Calculated properties

Formula, Symmetry, System, Theory, Remark, Result, lab value
In₆Pd₆Ba, Immm, -, r2SCAN, -, plasma frequency 3.79 eV; rms Fermi velocity 4.95 ×10⁵ m/s; resistivity times mean free path 19.1 ×10⁻¹⁶ Ω m²; lowest plasma frequency 2.70 eV; highest plasma frequency 5.13 eV; resistivity times mean free path along best axis 11.8 ×10⁻¹⁶ Ω m², -
PuH₂Cl, R3̄m, -, r²SCAN+rVV10, -, hole mass (in the ab plane) 6.4 m_e, -
3R-InAgO₂, -, -, r2SCAN, -, "electrons per atom (filled shells, O 2p) 5.0; band centre from the valence band top (filled shells, O 2p) -3.14 eV", -
NdBi2O4I, P4/mmm, Co on Nd's site, HSE06, 4f levels left out, transition level above valence band (0/-1) 0.33 eV; transition level below conduction band (0/-1) 1.72 eV, -
(100) ordered HgSe₀.₅Te₀.₅ surface, P4̄m2, 15.7 Å slab, PBEsol, -, surface electron affinity 4.88 eV, -
BaZn2O3, Immm, "O vacancy, site 4j at 0.5 0 0.21", r²SCAN with HSE06 band edges, further charges may be stable, transition level above valence band (+2/0) 2.41 eV; transition level below conduction band (+2/0) 0.74 eV, -
B20 AlPd, -, -, LDA, -, volume 14.0 Å³ per atom, -
ordered Lu₂S₂Te₀.₅Se₀.₅, C2/m, in the Y₄S₄TeSe lattice, r2SCAN, -, lowest optical phonon at the zone centre (negative if imaginary) 31.93 cm⁻¹, -
ScOs2, P63/mmc, -, revTPSS, -, formation energy -0.32 eV per atom, -
AlZr₃O, Cmcm, -, r²SCAN with the coupling to phonons, -, "Sommerfeld coefficient γ in r2SCAN, with any correction for spin-orbit coupling 7.92 mJ/(mol K²)", -
Sn₃Nb₂S₇Se₃, Cm, "2D sheet, layer count 1", r²SCAN+D3(BJ), -, surface ionization energy 5.72 eV, -
ordered In₀.₂₅Ga₁.₇₅O₃, P1̄, -, r2SCAN, -, shear modulus 74.8 GPa; Young's modulus 196 GPa; Poisson ratio 0.31; density 6.04 g/cm³; hydrostatic bulk modulus 172 GPa; universal anisotropy index 0.74, -
Ga₂Ag₃, -, "(0001) surface slab, thickness ≈ 11 Å, Sn substituted for the outermost Ga", PBEsol, "doubtful: the cells may differ in a second way, such as a distortion that only some of them made, so their differences needn't come from the stated change", mean distance to the nearest neighbour 2.668 Å; height between the outermost atoms 9.774 Å; distance from a replaced site to the nearest atom of the rest of the film 2.706 Å, -
BaCO3, R3m, +1% biaxial strain in the (0001) plane, r2SCAN, -, volume 14.9 Å³ per atom, "unstrained BaCO3 (Pnma): volume 15.23 Å³/atom (298 K, diffraction)"
CrFe5, Cmmm, -, r2SCAN, -, net magnetic moment 1.72 μB per atom, -
shandite-type Sn₂Co₃S₂, -, -, r²SCAN+D3, -, longitudinal speed of sound 5.29 km/s; transverse speed of sound 3.00 km/s; Debye temperature 400 K, -